Calculated properties

Formula, Symmetry, Case, measured, Method, Remark, Result
B2 EuS, -, -, -, r2SCAN, -, interband ε2 (0.5 eV) 13; interband ε2 (0.75 eV) 9.7; interband ε2 (1 eV) 7.5; interband ε2 (1.25 eV) 4.9; interband ε2 (1.5 eV) 1.9; interband ε2 (2 eV) 0.68
HfSi5N8, Cmc21, -, -, HSE06, -, volume 11.1 Å³ per atom
La4CuMn3O12, P-1, -, -, r2SCAN+U, -, site moments (Cu) -0.66 μB
HfTi2Pd4Sb4, I-42m, -, -, r2SCAN, -, vibrational free energy (50 K) 28 meV/atom; vibrational free energy (100 K) 24 meV/atom; vibrational free energy (200 K) 4 meV/atom; vibrational free energy (298 K) -27 meV/atom; vibrational free energy (600 K) -167 meV/atom; vibrational free energy (1000 K) -411 meV/atom
ZrAuIn, F-43m, -, -, r2SCAN, -, gap slope with pressure 5.9 meV/GPa; computed gap slope with log volume -0.70 eV; computed least direct gap slope with log volume -0.47 eV; hydrostatic bulk modulus 119 GPa
β-Ca2SiO4, P21/c, -, -, G0W0 from r2SCAN, -, "computed excess of the least direct gap over the band gap by G0W0, before the exciton 0.00 eV"
RbFeMo2O8, P-3, -, -, r2SCAN+U, -, mean Bader basin volume (Rb) 25.6 Å³; mean Bader basin volume (Fe) 7.4 Å³; mean Bader basin volume (Mo) 11.5 Å³; mean Bader basin volume (O) 17.9 Å³
LiO2, R-3m, -, -, LDA, -, formation energy -1.22 eV per atom
La2GdMg3Pt2Au, Amm2, -, -, r2SCAN, -, mean Bader charge (La) 1.36 e; mean Bader charge (Gd) 1.47 e; mean Bader charge (Mg) 1.36 e; mean Bader charge (Pt) -2.55 e; mean Bader charge (Au) -3.18 e
ordered Sn1.5Ge1.5N4, R-3m, -, -, PBEsol, -, volume 11.6 Å³ per atom
Fe3Al2Ge, C2/m, -, -, r2SCAN+rVV10, -, density 6.54 g/cm³; energy above competing phases 107 meV/atom; cohesive energy 4.47 eV/atom; states at Fermi level 0.52 per eV per atom
LuBiCd2O6, R-3, -, -, r2SCAN, -, computed band gap 1.55 eV
VMn4Ga, C2/m, -, -, r2SCAN with spin–orbit coupling, -, "orbital moments (spins along [0.03 0 1], V) -0.022 μB; orbital moments (spins along b, V) -0.022 μB"
LaYCo2, Pmc21, -, -, r2SCAN, -, "electrons per atom (filled shells, La 5d) 2.4; band centre from the Fermi level (filled shells, La 5d) -1.79 eV; electrons per atom (filled shells, La 4f) 0.2; band centre from the Fermi level (filled shells, La 4f) -1.36 eV; electrons per atom (filled shells, Y 4d) 2.0; band centre from the Fermi level (filled shells, Y 4d) -1.79 eV"
HfCoIrZn, F-43m, -, -, r2SCAN, -, plasma frequency 2.96 eV; rms Fermi velocity 3.76 ×10⁵ m/s; resistivity times mean free path 22.5 ×10⁻¹⁶ Ω m²
HfZr2NiIr2Al3, Amm2, -, -, r2SCAN, -, quadrupole coupling size (Zr) 28.1 MHz; highest NQR line (Zr) 8.29 MHz; field gradient Vzz (Ni) 2.77 ×10²¹ V/m²; field gradient's asymmetry (Ni) 0.18; quadrupole coupling size (Ni) 10.8 MHz; highest NQR line (Ni) 5.45 MHz
Cs2Li2FeO4, P-1, -, -, r2SCAN+U, -, distance to the next valence band of its spin 0.00 eV
NaMnO2, Pmmn, at 600 K, -, r2SCAN+U, -, lattice thermal conductivity (a) 11 W/(m K); lattice thermal conductivity (b) 3.1 W/(m K); lattice thermal conductivity (c) 3.0 W/(m K)
Ge6S5Te, C2/m, -, -, r2SCAN, doubtful: the gap is so narrow that the bands may be crossed or inverted, computed smallest direct gap 0.073 eV
MgZrRu4, F-43m, +3% biaxial strain in the (001) plane, -, HSE06, -, computed band gap 0.00 eV
C12H19N5O2, P-1, -, -, r2SCAN+rVV10, -, shear modulus 8.0 GPa; Young's modulus 20.6 GPa; Poisson ratio 0.29; density 1.49 g/cm³; hydrostatic bulk modulus 14.9 GPa; universal anisotropy index 1.7
CrTiWO6, P42nm, -, -, r2SCAN+U, -, field gradient Vzz (Cr) -2.03 ×10²¹ V/m²; field gradient's asymmetry (Cr) 0.79; quadrupole coupling size (Cr) 7.35 MHz; highest NQR line (Cr) 4.04 MHz; field gradient Vzz (Ti) 2.40 ×10²¹ V/m²; field gradient's asymmetry (Ti) 0.54
CsRh(SeO4)2, P-3, -, -, HSE06, -, computed least direct gap 3.87 eV; computed band gap with spin-orbit coupling 3.84 eV
SrAlPt2Ga4, Amm2, -, -, PET-OMat-S (machine-learned potential), -, volume 19.3 Å³ per atom
wurtzite-derived Zn3WN4, -, start: r²SCAN, "band gap 4.0 eV (powder, diffuse reflectance)", GW (G0W0 from r2SCAN), -, computed band gap 3.77 eV
Nb3Au2, I4/mmm, -, -, r2SCAN, -, states at the Fermi level 0.58 per eV per atom
Re2C, P63/mmc, -, -, r2SCAN, -, shear modulus 282 GPa; Young's modulus 693 GPa
LiGd(CN2)2, P21/m, -, -, r2SCAN, -, electron density of states mass 18 m_e; effective density of conduction states at 300 K 1.9e+21 per cm³; distance to the next conduction band of its spin 0.00 eV; hole mass 1.2 m_e; hole density of states mass 1.3 m_e; effective density of valence states at 300 K 3.6e+19 per cm³
Hf2InN, R-3m, -, -, r2SCAN, -, field gradient Vzz (Hf) 7.28 ×10²¹ V/m²; field gradient's asymmetry (Hf) 0.00; quadrupole coupling size (Hf) 593 MHz; highest NQR line (Hf) 127 MHz; field gradient Vzz (In) -24.2 ×10²¹ V/m²; field gradient's asymmetry (In) 0.00
AgCu3F9, P21, -, -, r2SCAN+U, -, nearest neighbours (Cu–F) 1.84 Å; nearest neighbours (Ag–F) 2.13 Å
Na2WF7, C2/c, -, -, r2SCAN+U, -, energy above hull 27 meV/atom; density 4.60 g/cm³
RbCuTiTe2Se, P21/m, -, -, r2SCAN+rVV10, -, mean Bader charge (Rb) 0.79 e; mean Bader charge (Cu) 0.19 e; mean Bader charge (Ti) 1.62 e; mean Bader charge (Te) -0.77 e; mean Bader charge (Se) -1.06 e